- CsAgCu2Se2 (cesium silver copper selenide) in C2/m: PBE density 4.46 g/cm³, energy above competing phases -5 meV/atom, cohesive energy 3.06 eV/atom
- Li4MgNiSn2 in P-4m2: r2SCAN density 4.29 g/cm³, cohesive energy 2.74 eV/atom, states at Fermi level 0.29 per eV per atom
- Cs4TeS5 in P1: r2SCAN change of the mean refractive index with pressure 86.57 10⁻³ per GPa, largest stress-optic coefficient 73.96 per TPa, largest acousto-optic figure of merit for longitudinal sound 222.92 10⁻¹⁵ s³/kg, largest Brillouin figure n⁷p²/ρv 2150.4 10⁻⁹ m² s/kg
- Hf2MoGe2 (hafnium molybdenum germanide) in P4/mbm, element: Ge: a learned potential, harmonic, on a structure that the potential relaxed and DFT didn't lowest optical phonon at Γ (negative if imaginary) by a learned potential 59 cm⁻¹, highest phonon at Γ without the LO shift by a learned potential 283 cm⁻¹, lowest phonon among the waves that double the cell (negative if imaginary) by a learned potential 60 cm⁻¹, most imaginary phonon (negative, or 0 if there is none) by a learned potential 0 cm⁻¹, top of the phonon spectrum by a learned potential 293 cm⁻¹, mean phonon frequency by a learned potential 172 cm⁻¹
- TiMn2 in R-3m, double counting: fixed, kelvin: 300: PBEsol+DMFT at 300 K with a fixed double counting magnetic ions' share of the states at the poorer edge of the gap by DMFT, taken as 0 if there is no gap or a wide band sets it 0.0 %
- dichromium boride (Cr2B) in Fddd: r2SCAN largest atomic moment 1.05 μB, magnetisation 0.00 T, size of the spin polarisation at Fermi level 0.0 %, lead of parallel spins over the best other order -20 meV per magnetic atom
- UMnAsN in P4/nmm: r2SCAN+rVV10 density 9.43 g/cm³, energy above competing phases -58 meV/atom, cohesive energy 5.52 eV/atom, states at Fermi level 0.47 per eV per atom
- Na2CuP (sodium copper phosphide) in Cmcm: r2SCAN, of the electrons alone, at long wavelengths birefringence 1.159, refractive index 2.987
- intermetallic LiCd2Bi in P4/mmm: r2SCAN phonon-limited resistivity at 300 K 15.6 μΩ cm
- Tl2Cu2SnS4 (thallium copper tin sulfide) in Ibam: r2SCAN+rVV10 computed band gap 0.37 eV; vs lab value: band gap 1.4 eV (powder)
- Cs2Sc2Sn3O10 (cesium scandium tin oxide) in C2/m: r2SCAN bulk modulus 108 GPa
- C54 titanium digermanide: r2SCAN formation energy -0.39 eV per atom